Calculated properties

When CdSb2O6 in P-31m is calculated with HSE06 hybrid DFT, the calculated E<sub>g</sub> (direct) is 3.84 eV.
We ran HSE06 hybrid DFT on Ca<sub>2</sub>Si<sub>5</sub>N<sub>8</sub> in Cc and found that its calculated E<sub>g</sub> (direct) is 4.88 eV.
We ran GW (G₀W₀@r²SCAN) on Zr2RuPtBi2 in I-42d and found that its calculated E<sub>g</sub> (direct) is 0.96 eV, its renormalisation factor Z at the valence-band maximum is 0.76, its QP renormalization factor Z<sub>CBM</sub> is 0.80, its calculated E<sub>gap</sub> with SO coupling is 0.88 eV and its calculated smallest direct gap including spin–orbit coupling (SOC) is 0.88 eV.
When LiMnFeF<sub>6</sub> in P321 is calculated with HSE06 hybrid DFT, the calculated E<sub>g</sub> (direct) is 3.02 eV.
We ran HSE06 hybrid DFT on K<sub>2</sub>Tl<sub>2</sub>PtO<sub>6</sub> in C2/m and found that its calculated E<sub>g</sub> (direct) is 2.66 eV, its calculated E<sub>gap</sub> with SO coupling is 2.33 eV and its calculated smallest direct gap including spin–orbit coupling (SOC) is 2.59 eV.
We ran HSE06 hybrid DFT on C14H10CuN2O11Sr in P-1 and found that its calculated E<sub>g</sub> (direct) is 3.53 eV.
We ran HSE06 hybrid DFT on Tl3ThF7 in Cm and found that its calculated E<sub>g</sub> (direct) is 5.40 eV, its calculated E<sub>gap</sub> with SO coupling is 5.02 eV and its calculated smallest direct gap including spin–orbit coupling (SOC) is 5.23 eV.
We ran HSE06 hybrid DFT on ZnTiF6·6H2O in R-3 and found that its calculated E<sub>g</sub> (direct) is 5.36 eV and its calculated E<sub>gap</sub> with SO coupling is 5.35 eV.
In experiments on ZrTiO4 (alloy, Pbcn), the band gap is 3.65 eV (diffuse reflectance at room temperature). When ZrTiO<sub>4</sub> (zirconium titanate) in Pc is calculated with HSE06 hybrid DFT, the calculated E<sub>g</sub> (direct) is 4.66 eV.
We ran HSE06 hybrid DFT on PtIn<sub>6</sub>Si<sub>2</sub>O<sub>9</sub> in Fm-3m and found that its calculated E<sub>g</sub> (direct) is 2.75 eV, its calculated E<sub>gap</sub> with SO coupling is 2.65 eV and its calculated smallest direct gap including spin–orbit coupling (SOC) is 2.67 eV.
When Li2BeCl4 in Fddd is calculated with r2SCAN meta-GGA, the calculated E<sub>g</sub> (direct) is 6.68 eV.
When MnGe3I8 in R-3m is calculated with HSE06 hybrid DFT, the calculated E<sub>g</sub> (direct) is 3.00 eV and the calculated E<sub>gap</sub> with SO coupling is 2.76 eV.
When RbVCl<sub>5</sub> in Imm2 is calculated with r²SCAN+U+rVV10, the calculated E<sub>g</sub> (direct) is 1.21 eV.
When NiS<sub>2</sub>O<sub>6</sub>F<sub>2</sub> in P-3 is calculated with HSE06 hybrid DFT, the calculated E<sub>g</sub> (direct) is 6.14 eV.
We ran HSE06 hybrid DFT on GaAlH<sub>4</sub>S<sub>2</sub>BrCl<sub>5</sub> in P1 and found that its calculated E<sub>g</sub> (direct) is 5.41 eV.
We ran HSE06 hybrid DFT on C<sub>2</sub>H<sub>8</sub>N<sub>8</sub>O<sub>6</sub>Sr in C2/c and found that its calculated E<sub>g</sub> (direct) is 4.68 eV and its calculated E<sub>gap</sub> with SO coupling is 4.60 eV.